| compound | space group | case | experiment | method | remark | result |
|---|---|---|---|---|---|---|
| melilite-type Ge₂O₇Sr₂Zn(100) slab | - | terminated by half a plane of ZnO over O | - | DFT-r2SCAN | - | outward relaxation of surface O atoms relative to the slab center -0.65 Å; outward relaxation of surface Zn atoms relative to the slab center -0.67 Å |
| L12 MnPt3 | Pm-3m | - | volume = 14.83 Å³/atom (diffraction) | DFT-r2SCAN | - | ZPE-induced relative change in equilibrium volume 0.31 % of volume; average atomic volume at 300 K 15.08 Å³/atom; crystal density (300 K) 17.63 g/cm^3; static bulk modulus 226 GPa; B(0 K) 223 GPa; B(300 K) 216 GPa |
| rock-salt CoO | Fm-3m | start: r²SCAN | - | G0W0@r²SCAN | - | G₀W₀(r²SCAN) bandgap 2.16 eV; spin-conserving Eg^dir (G0W0/r²SCAN) 2.68 eV; energy separation between spin-up and spin-down conduction band edges from one-shot GW on r2SCAN 0.00 eV; spin splitting ΔE_VBM (G₀W₀/r²SCAN) 0.00 eV |
| cubic O₄TiV₂ | Fd-3m, no. 227 | gap: HSE06, wavelength: 589, thickness: 30 | - | an independent-particle absorption spectrum (r²SCAN+U, shifted to HSE06's gap) | - | calculated blueshift of the optical absorption onset from the electronic band gap 0.11 eV; real refractive index (589 nm) 2.99; double refraction for 589 nm light 0.122 |
| tetragonal Cu₃GeSe₄ | I-42m, no. 121 | - | - | r²SCAN+rVV10 | - | shear modulus of elasticity 26 GPa; modulus of elasticity 70 GPa |
| Sc4CoZnAl2 | R-3m | - | - | DFT-r2SCAN | - | net magnetization 0.08 μB/atom |
| monoclinic ClErMoO₄ | C2/m, no. 12 | Zr substituting for Er (Zr(Er)) | - | DFT-HSE06 | further charges may be stable; 4f levels left out | donor level (0/+1) above Ev 2.91 eV; donor level (0/+1) below Ec 0.85 eV |
| cubic Se₄Tl₃V | I-43m, no. 217 | - | - | strained cells' levels (r²SCAN, without spin-orbit coupling) | - | conduction-band deformation potential 0.4 eV |
| trigonal Ca(OH)₂(0001) on rutile RuO₂(100) | - | - | - | r²SCAN+rVV10 | this method missed its lab check | bulk static εr of the film material along the surface normal 4.34; bulk-crystal electronic permittivity of the film material in the film's out-of-plane direction 2.49 |
| paraguanajuatite (Bi₂Se₃) | - | - | a = 4.136, c = 28.615 Å (tetradymite-type) | SCAN | - | lattice constant a 4.158 Å; lattice parameter c 29.739 Å |
| cubic Laves phase Be₂Cu | - | n-type carriers | - | r²SCAN+SOC | The undoped crystal's own electrons and holes change the coefficient by 10 μV/K or more up to 10²¹ per cm³ at 300 K, up to 10²¹ at 600 K and up to 10²¹ at 900 K, and the second set's often at heavier doping and lower temperature too. Those values hang on the overlap, and on giving electrons and holes the same relaxation time. r2SCAN can close a real gap | Seebeck coefficient α for a doping density of 1e+18/cm³ at 300 K 0 μV K⁻¹; Seebeck coefficient α for a doping density of 1e+19/cm³ at 300 K 0 μV K⁻¹; Seebeck coefficient α for a doping density of 1e+20/cm³ at 300 K 0 μV K⁻¹; Seebeck coefficient α for a doping density of 1e+21/cm³ at 300 K -1 μV K⁻¹ |
| TaC deposited on Ge(001) | - | - | - | r²SCAN with HSE06 band edges | this method failed its lab check | n-type Schottky barrier height 0.68 eV; p-type Schottky barrier height -0.03 eV |